barium ruthenium bismuth phosphide BaRu2BiP (I4mm, tetragonal); r²SCAN; elastic constant C33: 65.44 GPa; elastic constant C44: 30.13 GPa; Poisson's ratio (Hill average): 0.297; longitudinal speed of sound in a polycrystal: 3.717 km/s; transverse speed of sound in a polycrystal: 1.996 km/s; elastic Debye temperature: 232.5 K
zinc-blende InSb (F-43m); r2SCAN0; elastic constant C33: 73.2 GPa; elastic constant C44: 33.6 GPa; elastic constant C66: 33.6 GPa [expt.: C44 = 30.2 GPa (cubic, single crystal, 298 K)]
titanium tantalum silicide Ti2TaSi2 (P4/mbm, tetragonal); PBEsol; elastic constant C33: 244.0 GPa; elastic constant C44: 132.9 GPa; Poisson's ratio (Hill average): 0.222; longitudinal speed of sound in a polycrystal: 6.764 km/s; transverse speed of sound in a polycrystal: 4.046 km/s; elastic Debye temperature: 541.2 K
cesium cadmium phosphide CsCdP (P6_3/mmc, hexagonal); vdW-DF3-opt1; elastic constant C33: 44.28 GPa; elastic constant C44: 14.67 GPa; Poisson's ratio (Hill average): 0.242; longitudinal speed of sound in a polycrystal: 3.510 km/s; transverse speed of sound in a polycrystal: 2.049 km/s; elastic Debye temperature: 213.8 K
SnSi3CGe3 (P3m1); HSE06; elastic constant C33: 229.7 GPa; elastic constant C44: 52.09 GPa; Poisson's ratio (Hill average): 0.211; Vickers hardness (empirical estimate): 10.03 GPa; longitudinal speed of sound in a polycrystal: 6.336 km/s; transverse speed of sound in a polycrystal: 3.834 km/s
TiMoS3Se (P3m1); rVV10; elastic constant C33: 53.33 GPa; elastic constant C44: 7.79 GPa; Poisson's ratio (Hill average): 0.290
spinel tritin tetranitride (Fd-3m, cubic); r2SCAN+D4; elastic constant C33: 288 GPa; elastic constant C44: 143 GPa; elastic constant C66: 143 GPa
xenotime terbium(III) phosphate; vdW-DF-cx; elastic constant C33: 366 GPa; elastic constant C44: 72.2 GPa; elastic constant C66: 15.0 GPa
intermetallic Ta3Cr2 (I4/mmm, tetragonal); PBEsol; elastic constant C33: 353.7 GPa; elastic constant C44: 36.97 GPa; Poisson's ratio (Hill average): 0.390; longitudinal speed of sound in a polycrystal: 4.578 km/s; transverse speed of sound in a polycrystal: 1.942 km/s; elastic Debye temperature: 264.9 K
hcp elemental magnesium (P6_3/mmc, hexagonal); vdW-DF2; elastic constant C33: 53.6 GPa; elastic constant C44: 13.9 GPa; elastic constant C66: 14.3 GPa [expt.: C33 = 58.7 GPa (hexagonal, single crystal), C44 = 16.8 GPa (hexagonal, single crystal), C66 = 16.8 GPa ((C11-C12)/2 from experimental constants quoted from the AIP Handbook)]
Ta2W3Mo2 (R-3m); r²SCAN; elastic constant C33: 384.2 GPa; elastic constant C44: 138.8 GPa; Poisson's ratio (Hill average): 0.309; longitudinal speed of sound in a polycrystal: 5.196 km/s; transverse speed of sound in a polycrystal: 2.730 km/s; elastic Debye temperature: 358.5 K
calcium magnesium antimonide CaMg2Sb2 (P-3m1, trigonal); PBEsol; elastic constant C33: 69.13 GPa; elastic constant C44: 29.63 GPa; Poisson's ratio (Hill average): 0.235; longitudinal speed of sound in a polycrystal: 4.476 km/s; transverse speed of sound in a polycrystal: 2.633 km/s; elastic Debye temperature: 286.6 K [expt.: longitudinal speed of sound = 4.33 km/s (polycrystal), transverse speed of sound = 2.716 km/s (polycrystal)]
tetragonal CsPb2Br5; PBE0; elastic constant C33: 12.8 GPa; elastic constant C44: 6.4 GPa; elastic constant C66: 13.8 GPa
intermetallic V4Al5 (I4/mmm, tetragonal); r²SCAN; elastic constant C33: 198.7 GPa; elastic constant C44: 60.48 GPa; Poisson's ratio (Hill average): 0.309; longitudinal speed of sound in a polycrystal: 7.235 km/s; transverse speed of sound in a polycrystal: 3.800 km/s; elastic Debye temperature: 522.2 K
cubic barium difluoride (Fm-3m, cubic); PBE+D3; elastic constant C33: 89.7 GPa; elastic constant C44: 23.9 GPa; elastic constant C66: 23.9 GPa [expt.: C44 = 25 GPa]
NbPt3S3Se5 (P3m1, trigonal); r2SCAN+D3(BJ); elastic constant C33: 29.78 GPa; elastic constant C44: 18.37 GPa; Poisson's ratio (Hill average): 0.235
pyrite FeS2 (Pa-3); r2SCANh; elastic constant C33: 387 GPa; elastic constant C44: 123 GPa; elastic constant C66: 123 GPa [expt.: C44 = 109.4 GPa (single crystal, 300 K)]
211 MAX phase Nb2AlC; PBE+D3; elastic constant C33: 314 GPa; elastic constant C44: 153 GPa; elastic constant C66: 115 GPa
iridium (Ir); r2SCAN+D4; elastic constant C33: 650 GPa; elastic constant C44: 285 GPa; elastic constant C66: 285 GPa [expt.: C44 = 256 GPa (fcc, 298 K)]
K2TeBr4 (I4/mmm, tetragonal); BEEF-vdW; elastic constant C33: 18.60 GPa; elastic constant C44: 3.24 GPa; Poisson's ratio (Hill average): 0.292; longitudinal speed of sound in a polycrystal: 2.314 km/s; transverse speed of sound in a polycrystal: 1.255 km/s; elastic Debye temperature: 123.0 K
magnesium molybdenum aluminum carbide MgMo4AlC2 (P-6m2, hexagonal); PBEsol; elastic constant C33: 281.2 GPa; elastic constant C44: 119.0 GPa; Poisson's ratio (Hill average): 0.230; longitudinal speed of sound in a polycrystal: 6.784 km/s; transverse speed of sound in a polycrystal: 4.018 km/s; elastic Debye temperature: 555.5 K
skutterudite CeRu4Sb12; r2SCAN+rVV10; elastic constant C33: 218 GPa; elastic constant C44: 49.2 GPa; elastic constant C66: 49.2 GPa
COTe (R3m, rhombohedral); r2SCAN+D3(BJ); elastic constant C33: 31.26 GPa; elastic constant C44: 3.02 GPa; Poisson's ratio (Hill average): 0.235
intermetallic Ta5Re3 (P4/mmm, tetragonal); PBEsol; elastic constant C33: 443.6 GPa; elastic constant C44: 137.1 GPa; Poisson's ratio (Hill average): 0.287; longitudinal speed of sound in a polycrystal: 4.971 km/s; transverse speed of sound in a polycrystal: 2.719 km/s; elastic Debye temperature: 355.7 K
half-Heusler titanium cobalt antimonide (F-43m, cubic); r²SCAN; elastic constant C33: 289 GPa; elastic constant C44: 75.5 GPa; elastic constant C66: 75.5 GPa
hcp Tm (P63/mmc); vdW-DF2; elastic constant C33: 88.2 GPa; elastic constant C44: 27.4 GPa; elastic constant C66: 27.6 GPa [expt.: C33 = 81.5 GPa (ultrasonic velocities at room temperature), C44 = 28.2 GPa (ultrasonic velocities at room temperature)]
La3S4 (I-43d); rVV10; elastic constant C33: 112 GPa; elastic constant C44: 27.6 GPa; elastic constant C66: 27.6 GPa
MoSi2-type Au2Al (I4/mmm, tetragonal); optPBE-vdW; elastic constant C33: 169.0 GPa; elastic constant C44: 29.18 GPa; Poisson's ratio (Hill average): 0.417; longitudinal speed of sound in a polycrystal: 3.320 km/s; transverse speed of sound in a polycrystal: 1.250 km/s; elastic Debye temperature: 164.0 K
Ti2Ag2NiCuZn2 (P-4m2, tetragonal); PBEsol; elastic constant C33: 155.8 GPa; elastic constant C44: 62.53 GPa; Poisson's ratio (Hill average): 0.399; longitudinal speed of sound in a polycrystal: 4.728 km/s; transverse speed of sound in a polycrystal: 1.938 km/s; elastic Debye temperature: 269.8 K
C54 titanium disilicide (Fddd, orthorhombic); SCAN; elastic constant C33: 427 GPa; elastic constant C44: 76.8 GPa; elastic constant C66: 120 GPa
chromium(III) oxide chloride (CrOCl) (Pmmn, orthorhombic); vdW-DF3-opt2; elastic constant C33: 33.3 GPa; elastic constant C44: 14.0 GPa; elastic constant C66: 44.0 GPa
bismuth manganese oxide BiMn2O5 (Pbam, orthorhombic); PBE; elastic constant C33: 257 GPa; elastic constant C44: 74.2 GPa; elastic constant C66: 65.1 GPa